Computed values

Ca2PbO4 (space group Pbam) was studied in r2SCAN meta-GGA, where its shear modulus equals 59 GPa and its Young's modulus equals 152 GPa.
Within r2SCAN meta-GGA, wollastonite (CaSiO3) (space group P-1) is found to have a rms displacement at 298 K (O, a) of 0.096 Å, a rms displacement at 298 K (O, b) of 0.089 Å and a rms displacement at 298 K (O, c) of 0.091 Å.
Within r2SCAN meta-GGA, RaPo (space group Fm-3m) is found to have a density of 7.12 g/cm³, an energy above competing phases of -270 meV/atom and a cohesive energy of 3.59 eV/atom.
ZnNiAlO4 (space group C2/c) was studied in r2SCAN+U, where its formation energy equals -2.10 eV per atom.
MgRu2O6 (space group P42/mnm, tetragonal) was studied in GW (G0W0 from HSE06), where its theoretical least direct gap equals 1.32 eV, its quasiparticle weight at valence top equals 0.72 and its quasiparticle weight at conduction bottom equals 0.74.
Within r2SCAN and r2SCAN+rVV10, Cs2Hg3I8·H2O (space group Cm) is found to have a highest polar longitudinal frequency of 3722 cm-1.
Y2NiRh (space group P21/m) was studied in r2SCAN meta-GGA, where its absorption of a small sphere in water (400 to 700 nm) equals 15 μm²/μm³ and its absorption of a small sphere in water (700 to 1350 nm) equals 4.3 μm²/μm³.
Hf3V3C5N (space group P4/mmm, tetragonal) was studied in MACE-MPA-0 (machine-learned potential), where its lowest optical phonon at the zone centre (negative if imaginary) equals 73.34 cm⁻¹.
Ra2ZnReO6 (space group Fm-3m, cubic) was studied in HSE06 hybrid DFT, where its sizes of the largest moments within atomic spheres (Re) equals 0.46 μB.
Within r2SCAN+rVV10, a film of zirconium ditelluride (0001) [P-3m1] on tantalum nitride (10-10) [P-6m2] is found to have a work of separation of 0.380 J/m², a shortest distance across of 3.26 Å and a contact potential of -0.419 eV.
a WSi/a-Al2O3 stack was studied in r2SCAN with HSE06 band edges (remark: a learned potential made the glass; doubtful), where its hole barrier equals 4.198 eV.
Within r2SCAN+D3(BJ)-ATM, a neutral Sr vacancy in Ba2SrNBi (space group P4/mmm) (30-atom cell, from the pure elements) (remark: doubtful) is found to have a formation energy of 2.34 eV.
Cu2B2SeS3 (space group C2) (at 300 K) was studied in r2SCAN meta-GGA, where its frequency below which heat is carried (50%) equals 48 cm-1 and its frequency below which heat is carried (90%) equals 87 cm-1.
Within r2SCAN meta-GGA, KIrS2 (space group P-3m1, trigonal) is found to have a lowest optical phonon at the zone centre (negative if imaginary) of 102.9 cm⁻¹, a mean lattice thermal conductivity at 300 K of 18.57 W/(m K), a lattice thermal conductivity across the c axis at 300 K of 25.86 W/(m K), a lattice thermal conductivity along the c axis at 300 K of 3.998 W/(m K) and a mean lattice thermal conductivity at 300 K with a single isotope of each element of 19.04 W/(m K).
Within r2SCAN meta-GGA, B1 indium nitride is found to have a lattice thermal conductivity in its best direction at 300 K by the Boltzmann equation in r2SCAN of 14.48 W/(m K).
Within r2SCAN with HSE06 band edges, Al on Ge's site in GeSi2O6 (space group C2/c) (remark: further charges may be stable) is found to have an emission width at 300 K (electron capture at charge 0) of 0.87 eV.
Within r2SCAN meta-GGA, Cm4Se7S (space group P1, triclinic) is found to have a formation energy of -1.77 eV per atom.
Sr6TeSe5 (space group C2/m, monoclinic) was studied in r2SCAN+rVV10, where its shear modulus equals 29.2 GPa, its Young's modulus equals 72.0 GPa, its Poisson ratio equals 0.23, its density equals 4.61 g/cm³, its hydrostatic bulk modulus equals 44.6 GPa and its universal anisotropy index equals 0.72.
Within HSE06 hybrid DFT, Y on Zr's site next to interstitial H in HfZrO4 (space group Pc) (an ordered alloy) (remark: the host may rearrange around Y_Zr(+1)) is found to have a binding energy (positive if they attract) (Fermi level at the host's own trapped hole's level) of 0.02 eV.
A hydrogen interstitial (H(i)) in PbUO4 (lead uranate) (space group Pbcm, orthorhombic) (optimal growth conditions for forming the defect) was studied in r2SCAN with HSE06 band edges, where its formation energy with Fermi level in mid gap equals 0.20 eV.
Within r2SCAN with HSE06 band edges, a vanadium vacancy (Vac(V)) in brannerite-type zinc metavanadate (space group C2/m, monoclinic) (remark: further charges may be stable) is found to have an emission width at 300 K (hole capture at charge -5) of 0.44 eV.
CaAuAl3 (space group I4mm, tetragonal) was studied in r2SCAN meta-GGA, where its interband ε2 (0.5 eV) equals 34, its interband ε2 (0.75 eV) equals 17, its interband ε2 (1 eV) equals 19, its interband ε2 (1.25 eV) equals 23, its interband ε2 (1.5 eV) equals 19 and its interband ε2 (2 eV) equals 25.
Co6Al5Ge (space group Cmmm, orthorhombic) was studied in r2SCAN meta-GGA, where its states at the Fermi level equals 0.23 per eV per atom.
Within r2SCAN meta-GGA, AlNbO4 (aluminum niobate) (space group Pbcn, orthorhombic) is found to have an energy above hull of 17 meV/atom, a cohesive energy of 6.64 eV/atom and a density of 5.07 g/cm³.
TaIrGe (space group F-43m, cubic) was studied in DFT-LDA, where its theoretical smallest direct gap equals 1.760 eV.
Within r2SCAN + SOC, p-type carriers in PbFCl-type NdSF is found to have a Seebeck coefficient at 900 K (doping 1e+18 per cm³) of 728 μV/K, a Seebeck coefficient at 900 K (doping 1e+19 per cm³) of 530 μV/K, a Seebeck coefficient at 900 K (doping 1e+20 per cm³) of 337 μV/K and a Seebeck coefficient at 900 K (doping 1e+21 per cm³) of 172 μV/K.
Within a hybrid's calculation of manganese's light (HSE06 ΔSCF on r2SCAN+U's structure, scaled to measurement), Ca3GeSi2O9 (space group C2/c, monoclinic) is found to have an energy of Mn²⁺'s emission of 2.095 eV.
CsTiBr3 (space group C2/m, monoclinic) was studied in r2SCAN+U+rVV10 and HSE06, where its static dielectric constant equals 6.6.
Within DFT (PBEsol), La2CN2O2 (space group P-3m1, trigonal) is found to have a lowest optical phonon at the zone centre (negative if imaginary) of 90.54 cm⁻¹.
Li3PmTm2Te6 (space group C2/m) was studied in r2SCAN+rVV10 shifted to the HSE06 gap (remark: 4f levels left out), where its theoretical onset above band gap equals 1.22 eV, its onset of direct absorption at 10 per μm equals 2.87 eV, its direct absorption at 589 nm equals 0.00 per μm and its efficiency of an ideal solar cell 0.5 μm thick by direct absorption equals 5.0 %.
Within r2SCAN meta-GGA, Zr2InAl2 (space group P4/mbm, tetragonal) is found to have a states at the Fermi level per eV per atom of its element (Zr 4d) of 0.73, a states at the Fermi level per eV per atom of its element (In 5s) of 0.028, a states at the Fermi level per eV per atom of its element (In 5p) of 0.13 and a states at the Fermi level per eV per atom of its element (Al 3p) of 0.14.
K3BN2 (space group R-3c, rhombohedral) was studied in r2SCAN shifted to the HSE06 gap, where its refractive index at 589 nm (across c) equals 1.77 and its refractive index at 589 nm (along c) equals 1.96.